First-principles data

Formula & Symmetry & Case & Method & Remark & Result & lab value \\
\hline
WNi$_{6}$Rh$_{2}$ & C2/m & - & r2SCAN & - & states at the Fermi level 0.92 per eV per atom & - \\
Sr$_{2}$K$_{2}$AsPO$_{8}$ & Amm2 & - & MACE-MPA-0 (machine-learned potential) & - & shear modulus (Hill average) 32.77 GPa; Young's modulus (Hill average) 82.87 GPa; Poisson's ratio (Hill average) 0.264; longitudinal speed of sound in a polycrystal 5.387 km/s; transverse speed of sound in a polycrystal 3.049 km/s; elastic Debye temperature 397.4 K & - \\
BeB$_{9}$O$_{13}$(OH)$_{3}$ & P1 & - & r2SCAN & - & volume 7 Å³/atom & - \\
Sr$_{3}$Au$_{3}$Ga$_{8}$ & C2/m & - & r2SCAN & - & states at the Fermi level 0.31 per eV per atom & - \\
InSb3 & Cmcm & - & r2SCAN+rVV10 & - & permittivity at 633 nm (ε1) -17; permittivity at 633 nm (ε2) 35 & - \\
Sn$_{2}$VSe$_{4}$Te$_{2}$ & P3m1 & - & r2SCAN+rVV10 & - & lattice constant a 3.740 Å; lattice constant c 19.22 Å; density 6.130 g/cm³; mean distance to the nearest neighbour 2.747 Å & - \\
Sr2HgO2Cl2 & C2/m & - & TASK & doubtful & hole mass (harmonic mean over directions) 3.246 m_e & - \\
Ag$_{3}$InTiS$_{4}$ & P$\bar{4}$3m & - & HSE06 & - & calculated band gap 2.4 eV & - \\
Zr$_{3}$GeO$_{8}$ & I$\bar{4}$2m & (110) biaxial strain, ε$_{∥}$ = +2%, ε$_{⊥}$ = 0 & PBEsol & - & lowest optical phonon at the zone centre (negative if imaginary) 112.4 cm⁻¹; mean electronic relative permittivity 5.275; long-wavelength refractive index (mean over directions) 2.297 & - \\
TiNiGa & P$\bar{6}$2m & - & MACE-MPA-0 (machine-learned potential) & - & volume 14 Å³/atom & volume = 14.08 Å³/atom (diffraction) \\
CsLuTe2 & P63/mmc & - & r2SCAN & - & formation energy -1.6 eV/atom & - \\
cubic ScAl$_{3}$ (100) grown on hexagonal PtSn (10$\bar{1}$0) & - & - & r2SCAN+rVV10 & - & work of separation 2.21 J/m²; shortest distance across 2.44 Å; contact potential -0.10 eV & - \\
La$_{2}$PNSe$_{4}$ & P2$_{1}$ & - & r2SCAN+rVV10 & - & density 5.37 g/cm³; energy above competing phases 181 meV/atom; cohesive energy 4.90 eV/atom & - \\
Mg3N2 & Ia-3 & Pt substituting for Mg, 1 in 24 & r2SCAN & - & calculated gap between filled and empty levels 0.691 eV & - \\
TiCu4Au & F-43m & - & r2SCAN & - & plasma frequency 3.62 eV; rms Fermi velocity 2.86 ×10⁵ m/s; resistivity times mean free path 11.2 ×10⁻¹⁶ Ω m² & - \\
MgZrCl$_{6}$ & P$\bar{3}$1c & at T = 300 K & r2SCAN+rVV10 & - & lattice thermal conductivity within one 100 nm grain (a) 1.8 W/(m K); lattice thermal conductivity within one 100 nm grain (b) 1.8 W/(m K); lattice thermal conductivity within one 100 nm grain (c) 0.54 W/(m K) & - \\